Calculated properties

formula, space group, case, method, result, experiment
K2AcBiTe4, P2/m, -, HSE, calculated least direct gap 2.17 eV; calculated band gap with spin-orbit coupling 1.31 eV; calculated least direct gap with spin-orbit coupling 1.47 eV, -
fluorite terbium dioxide, -, 4f in valence, B3LYP, calculated least direct gap 2.59 eV, "optical gap = 2.0 eV (for charge transfer from O 2p to Tb 4f, at an unstated temperature, by diffuse reflectance)"
Co3 O14 P4 Sr1, "P2₁/c, no. 14", -, r²SCAN+U, calculated least direct gap 3.62 eV, -
Ba3 Mg1 O6 Rh1, "R3̄c, no. 167", -, HSE, calculated least direct gap 1.69 eV, -
K3 S6 Sb2 Sc1, "C2/m, no. 12", -, HSE, calculated least direct gap 2.09 eV; calculated band gap with spin-orbit coupling 2.03 eV; calculated least direct gap with spin-orbit coupling 2.03 eV, -
Gd1 N3 Y2, "P3̄m1, no. 164", -, HSE, calculated least direct gap 1.17 eV, -
Bi6Cu3S10I, Pnma, on the r2SCAN structure, PBE0, calculated least direct gap 2.01 eV, -
C₆H₁₄S₂Te, "P1̄, no. 2", -, HSE, calculated least direct gap 3.78 eV; calculated band gap with spin-orbit coupling 3.64 eV; calculated least direct gap with spin-orbit coupling 3.75 eV, -
AgGaO2, Pna21, -, HSE, calculated least direct gap 1.94 eV, "band gap = 2.18 eV (β, cristobalite structure)"
Fr2 Gd1 I6 Li1, "Fm3̄m, no. 225", -, r²SCAN+rVV10, calculated least direct gap 2.53 eV; calculated band gap with spin-orbit coupling 2.17 eV, -
Ba3 Na1 O6 Rh1, "R3̄c, no. 167", -, HSE, calculated least direct gap 1.34 eV, -
Br4 Cd1 K1 Tl1, "P2₁/m, no. 11", -, r²SCAN+rVV10, calculated least direct gap 3.93 eV; calculated band gap with spin-orbit coupling 3.65 eV, -
ZnGa₂S₄ (zinc thiogallate), "P4̄2m, no. 111", -, HSE, calculated least direct gap 3.17 eV, -
C₅H₁₂CuN₂O₄, "P1̄, no. 2", -, HSE, calculated least direct gap 3.97 eV, -
Mn3F8, P21/c, -, r²SCAN+U, calculated least direct gap 1.30 eV, -
WSeS (tungsten sulfoselenide), "P3̄m1, no. 164", -, r²SCAN+rVV10, calculated least direct gap 0.94 eV; calculated band gap with spin-orbit coupling 0.74 eV, "WSeS (P3m1): optical gap = 1.9 eV (film, 1 layer, 0 K, photoluminescence); WSeS (alloy, P63/mmc): optical gap = 1.77 eV (1 layer, micro-photoluminescence peak)"
As2 Mn1 Na1 O7, "C2, no. 5", -, r²SCAN+U, calculated least direct gap 1.44 eV, -
Ag1 K3 Np2 S6, "C2/m, no. 12", -, HSE, calculated least direct gap 2.15 eV, -
K₂AlF₅·H₂O, "Cmcm, no. 63", -, HSE, calculated least direct gap 8.35 eV; calculated band gap with spin-orbit coupling 8.35 eV, -
Ag3 F6 Rh1, "P2₁/c, no. 14", -, HSE, calculated least direct gap 3.02 eV; calculated band gap with spin-orbit coupling 2.98 eV, -
Ca1 Nb4 O11, "P6₃22, no. 182", -, HSE, calculated least direct gap 4.32 eV; calculated band gap with spin-orbit coupling 4.18 eV, -
C₁₄H₂₈CoNa₂O₂₀, "P1̄, no. 2", -, HSE, calculated least direct gap 3.73 eV, -
CaV₂O₆ (calcium metavanadate), "C2/m, no. 12", -, r²SCAN, calculated least direct gap 3.05 eV, -
Be2 Mg1 Te4 Zn1, "P2₁, no. 4", -, HSE, calculated least direct gap 2.80 eV, -
perovskite potassium cobalt fluoride, -, -, r²SCAN-L, calculated least direct gap 1.42 eV, -
Pt1 Se4 Sn1, "C2/m, no. 12", -, HSE, calculated least direct gap 1.63 eV; calculated band gap with spin-orbit coupling 0.99 eV; calculated least direct gap with spin-orbit coupling 1.58 eV, -
CeZr2GeO8, I-42m, -, HSE, calculated least direct gap 3.57 eV; calculated band gap with spin-orbit coupling 3.40 eV, -
Ag2 Br6 Ca1 Li1, "P1̄, no. 2", -, HSE, calculated least direct gap 0.49 eV, -
Cu1 O3 P1, "R3̄, no. 148", -, HSE, calculated least direct gap 3.73 eV; calculated band gap with spin-orbit coupling 3.58 eV, -
XeNO3F, P21/c, -, HSE, calculated least direct gap 4.45 eV; calculated band gap with spin-orbit coupling 4.44 eV; calculated least direct gap with spin-orbit coupling 4.44 eV, -
C₆H₄CuN₅, "P1̄, no. 2", -, HSE, calculated least direct gap 3.07 eV; calculated band gap with spin-orbit coupling 3.04 eV, -
Nb1 O8 P2 Tl1, "C2/m, no. 12", -, r²SCAN, calculated least direct gap 2.99 eV; calculated band gap with spin-orbit coupling 2.92 eV, -